Calculated properties

According to r2SCAN meta-GGA, ScRu<sub>3</sub>B<sub>4</sub> (Cmcm) has a ρλ figure of merit along the worst transport axis of 82.5 ×10⁻¹⁶ Ω m².
At the DFT (PBEsol) level, Zr<sub>6</sub>Ta<sub>3</sub>Ir<sub>2</sub>Rh (Cmmm) ((100) biaxial strain, ε = +1.5%) shows a lowest zone-center optical phonon frequency (negative if imaginary) of 42.24 cm-1.
According to r2SCAN meta-GGA, Ca<sub>2</sub>AlSnSi<sub>2</sub>O<sub>9</sub>F (P1) has a calculated band gap of 4.60 eV.
At the r2SCAN+rVV10 level, tetragonal La<sub>2</sub>O<sub>2</sub>Te(101) with a cubic TaC(100) overlayer (remark: this method failed a lab check: work of separation) shows a separation work of 0.75 J/m^2.
According to HSE06 hybrid DFT, CuNiRhO<sub>4</sub> (Imma) has a calculated band gap in one spin channel of 3.32 eV.
According to r2SCAN meta-GGA, HfZrO4 (P21/c) (at 600 K) has a lattice thermal conductivity of 6.8 W m-1 K-1, an isotopically pure lattice thermal conductivity of 6.8 W m-1 K-1, a κ<sub>lat</sub> (grain size 100 nm) of 5.2 W m-1 K-1, a lattice thermal diffusivity (D<sub>lat</sub>) of 2.3 mm²/s, a volumetric specific heat at constant volume of 3.03 MJ/(m³ K) and a heat-capacity-weighted relative anharmonic linewidth (% of phonon frequency) of 4.2.
At the r2SCAN shifted to the HSE06 gap level, Cu<sub>2</sub>FeSiSe<sub>4</sub> (I-42m) shows a n<sub>∞</sub> of 2.74, an electronic dielectric constant of 7.50, a real part of the complex refractive index at 589 nm of 3.11, an optical anisotropy Δn in the long-wavelength limit of 0.068, a 589 nm birefringence of 0.095 and an optical absorption edge at 1 μm⁻¹ (direct transitions only) of 2.36 eV.
According to r2SCAN meta-GGA, VMo<sub>3</sub>Rh<sub>6</sub> (P2<sub>1</sub>/m) has a ħω_p of 3.24 eV, a √⟨v_F²⟩ of 2.92 ×10⁵ m/s, a ρλ of 15.5 ×10⁻¹⁶ Ω m², a lowest plasma frequency ω<sub>p</sub> of 2.53 eV, a maximum Drude plasma frequency of 3.71 eV and a ρ<sub>0λ</sub> along the best axis of 11.7 ×10⁻¹⁶ Ω m².
According to HSE06 hybrid DFT, hcp silver (P6<sub>3</sub>/mmc) has a cell volume per atom of 17.7 Å³/atom. In experiments on it, the volume is 17.81 Å³/atom (diffraction).
At the r2SCAN meta-GGA level, SrCaGaGeN (P2<sub>1</sub>/m) (at 600 kelvin) shows a median free path of the heat carriers of 17 nm, a median v<sub>g</sub> of heat-carrying phonons of 2.6 km/s and a median phonon scattering time for heat-carrying modes of 5.4 ps.
According to PET-MAD-S 1.6 (machine-learned potential), CsRb<sub>2</sub>InBr<sub>4</sub> (P2/m) (remark: without LO-TO splitting) has a highest phonon wavenumber at q = 0 (without LO–TO splitting) of 102 cm-1.
At the r2SCAN meta-GGA level, Hf<sub>4</sub>Fe<sub>2</sub>Sn<sub>5</sub> (P2/m) shows an elastic modulus c<sub>11</sub> of 169 GPa, an elastic modulus c<sub>12</sub> of 64.3 GPa, an elastic modulus c<sub>13</sub> of 64.0 GPa, an elastic modulus c<sub>22</sub> of 158 GPa, an elastic modulus c<sub>23</sub> of 77.1 GPa and an elastic modulus c<sub>33</sub> of 166 GPa.
According to r2SCAN meta-GGA, L12 FeNi3 (Pm-3m) (at 300 K) has a third-order force as a percentage of the second-order force for classical thermal displacements of 15, a percentage contribution of four-phonon processes to the scattering of heat-carrying phonons of 14 and a coherences' conductivity κ<sub>C</sub> as a percentage of total lattice thermal conductivity of 1.
According to r2SCAN meta-GGA, Pb3ZnS4 (Pmn21) (on the lattice of Pb3SnS4) has a calculated E<sub>g</sub>^dir of 1.279 eV.
According to HSE06 hybrid DFT, Tl<sub>3</sub>Ni<sub>2</sub>CoF<sub>9</sub> (P-3m1) has a largest absolute integrated magnetization in any Co atomic sphere of 2.66 Bohr magnetons and a largest absolute integrated magnetization in any Ni atomic sphere of 1.76 Bohr magnetons.
At the r2SCAN+rVV10 level, RbLaSiS<sub>4</sub> (Pnma) shows an energy above the ground-state hull of 0.0 meV per atom, an energy of cohesion of 4.89 eV atom⁻¹ and a density of 3.42 g/cm3. In the lab, RbLaSiS4 (orthorhombic) shows a density of 3.358 g/cm³ (single crystal, X-ray density).
At the r2SCAN meta-GGA level, Y2Co3Ga (P63/mmc) shows a density of states at the Fermi energy of 0.47 per eV per atom.
According to r2SCAN+rVV10, Ba4PI3 (Cmmm) has a hyperbolic window width of 0.00 eV and an interband ε<sub>2</sub> averaged over 800–2500 nm of 5.4.
According to r2SCAN meta-GGA, CaCu<sub>4</sub>Ag<sub>8</sub> (I4/mmm) has a mean Ca Bader volume of 13.9 Å^3, a mean Cu Bader volume of 13.5 Å^3 and a mean Ag Bader volume of 18.5 Å^3.
At the r2SCAN meta-GGA level, Mg<sub>6</sub>AgZn<sub>2</sub> (P-3m1) shows an electric field gradient V<sub>zz</sub> at Ag of 1.17 ×10²¹ V/m², an electric field gradient asymmetry η at the silver nucleus of 0.00, an electric field gradient V<sub>zz</sub> at Zn of 0.10 ×10²¹ V/m², an electric field gradient asymmetry η at the zinc nucleus of 0.00, a Zn NQCC (absolute value) of 0.298 MHz and a highest Zn NQR frequency of 0.090 MHz.
At the r2SCAN meta-GGA level, Ca<sub>3</sub>Mg<sub>7</sub>Ga<sub>4</sub> (C2/m) shows a bare conduction-electron plasma energy E<sub>p</sub> of 3.63 eV, a minimum Drude plasma frequency over polarization directions of 3.10 eV, a lowest plasmon energy ħω_pl of 11.83 eV, a LSPR quality factor −ε′/ε″ (λ = 633 nm) of 0.44, a solar energy absorption of an opaque layer of 34 % and a luminous transmittance T<sub>lum</sub> for a 10 nm thin film of 23 %.
According to r2SCAN meta-GGA, YCo<sub>2</sub>P<sub>2</sub> (I4/mmm) has an elastic modulus c<sub>11</sub> of 317 GPa, an elastic modulus c<sub>12</sub> of 69.4 GPa, an elastic modulus c<sub>13</sub> of 96.1 GPa, an elastic modulus c<sub>33</sub> of 245 GPa, an elastic modulus c<sub>44</sub> of 123 GPa and an elastic modulus c<sub>66</sub> of 106 GPa.
According to vdW-DF-C09, VSi (P2<sub>1</sub>3) has a lowest zone-center optical phonon frequency (negative if imaginary) of 163.2 cm-1.
At the r2SCANh level, Cd<sub>2</sub>Zn<sub>2</sub>TeSe<sub>3</sub> (C2) shows a calculated band gap of 1.82 eV.
At the DD-RSH-CAM level, Be on Si's site in 4H-SiC (P63mc) (site 2b at 1/3 2/3 0.25) shows a zero-phonon line energy E<sub>ZPL</sub> for capture of an electron by the defect with charge -1 of 2.00 eV, a Franck–Condon shift for electron capture at charge -1 of 0.69 eV, a ⟨ħω⟩ (e⁻ capture, initial q = -1) of 70 meV, a lower bound on the Huang–Rhys factor S for electron capture in charge state -1 of 9.8, a configuration-coordinate crossing-point barrier for electron capture by the -1 charge state of 0.62 eV and a free-to-bound emission peak (radiative electron capture, initial q = -1) of 1.31 eV.
According to SevenNet-l3i5 (machine-learned potential), AuPbTeF (P4/nmm) (remark: without LO-TO splitting) has a highest phonon wavenumber at q = 0 (without LO–TO splitting) of 181 cm-1.
At the r2SCAN meta-GGA level, RuRh<sub>2</sub>Ge<sub>4</sub> (C2/m) (remark: metallic, and in good metals electrons carry most of the heat) shows a K/G of 2.01, a speed of longitudinal sound waves of 5.01 km/s, a transverse speed of sound of 2.74 km/s, a Debye-averaged speed of sound of 3.05 km/s, a Debye temperature of 354 K and a minimum lattice thermal conductivity κ<sub>min</sub> of 0.89 W m-1 K-1.
At the r2SCAN meta-GGA level, a neutral O-site vacancy (V<sub>O</sub>) in sodium sulfite (P-3) (periodic cell with 36 atoms) shows an average nearest-neighbor outward relaxation at the defect site of -0.225 Å and a displacement d<sub>max</sub> of the most displaced host atom of 0.231 Å.
According to HSE06 hybrid DFT, CsTlPbF6 (P312) has a calculated band gap of 4.66 eV.
At the WC level, NaMgAs (F-43m) shows a cell volume per atom of 23.1 Å³/atom. When NaMgAs (P4/nmm) is measured, the volume is 23.26 Å³/atom (diffraction).
According to r2SCAN+D3, amorphous Ge27Si8Se47.5Te17.6 (remark: a learned potential made the glass) has a calculated band gap excluding tail states of 1.356 eV.
According to HSE06 hybrid DFT, ScGa<sub>2</sub>AlN<sub>4</sub> (Cmmm) ((010) biaxial strain, ε = +1%) has a calculated E<sub>g</sub>^dir of 1.712 eV, an energy relative to the unstrained structure of 2.142 meV per atom and a mean in-plane stress (negative in compression) of 3.565 GPa.